Experiments find that Ce2SbO2 (I4/mmm, Z = 2, diffraction) has a unit cell volume of 220.5 Å³.
Experiments find that CeP (B1, Fm-3m, 8 atoms per cell) has a unit cell volume of 206.4 Å³.
Experiments find that MgTeMoO6 (P21212, 18 atoms per cell) has a unit cell volume of 236.2 Å³.
Experiments find that Ba8Sb4H2O (I4/mmm, 30 atoms per cell, X-ray diffraction) has a unit cell volume of 1007 Å³.
Experiments find that AgIO3 (Pca21, Z = 8, diffraction) has a unit cell volume of 637.7 Å³.
Experiments find that Y (P63/mmc, 2 atoms per cell, diffraction) has a unit cell volume of 66.02 Å³.
Experiment gives KCrO2 (R-3m, hexagonal axes, Z = 3, diffraction) a unit cell volume of 143.6 Å³.
Experiment gives Co2MnSn (L2_1 Heusler, Fm-3m, Z = 4) a unit cell volume of 214.3 Å³.
Experiments find that SrTiO3 (Pm-3m, Z = 1, single crystal, pure crystal) has a unit cell volume of 59.61 Å³.
Experiment gives Ti5Re24 (χ, αMn type, I-43m, 58 atoms per cell, 83 at.% Re) a unit cell volume of 883.4 Å³.
Experiments find that BaB8O13 (P4122, 88 atoms per cell, diffraction) has a unit cell volume of 967.2 Å³.
Experiment gives BaFe2S3 (orthorhombic two-leg ladder structure, Cmcm, Z = 4, single crystal, 300 K, single-crystal X-ray diffraction) a unit cell volume of 521.5 Å³.
Experiment gives Mn (α, I-43m, 58 atoms per cell, vacuum-distilled Mn, X-ray diffraction) a unit cell volume of 703.5 Å³.
Experiment gives PrNi5 (D2d, P6/mmm, 6 atoms per cell) a unit cell volume of 83.9 Å³.
Experiments find that SrGeAu3 (P4/nmm, Z = 2, 110 K, diffraction) has a unit cell volume of 215.2 Å³.
Experiment gives Li2MoF6 (P42212, Z = 2, diffraction) a unit cell volume of 201.8 Å³.
Experiment gives Re (hcp, P63/mmc, 2 atoms per cell, X-ray diffraction) a unit cell volume of 29.43 Å³.
Experiment gives C11H6Cl (P21/c, Z = 4, 110 K, diffraction) a unit cell volume of 754.6 Å³.
Experiment gives Nd2TeO2 (I4/mmm, Z = 2, X-ray diffraction) a unit cell volume of 207.5 Å³.
Experiments find that Mn3Ir (Pm-3m, Z = 1) has a unit cell volume of 53.58 Å³.
Experiments find that Ag (cubic, Fm-3m, 4 atoms per cell, 300 K) has a unit cell volume of 67.92 Å³.
Experiment gives Cs3In2Cl9 (R-3c, hexagonal axes, 84 atoms per cell, diffraction) a unit cell volume of 2560 Å³.
Experiments find that Co17Y2 (Th2Ni17 type, P63/mmc, 38 atoms per cell, powder, 40 K, not corrected for refraction, X-ray diffraction) has a unit cell volume of 487.8 Å³.
Experiments find that EuNi2Ge2 (CeGa2Al2 (BaAl4) type, I4/mmm, Z = 2, X-ray diffraction) has a unit cell volume of 173.1 Å³.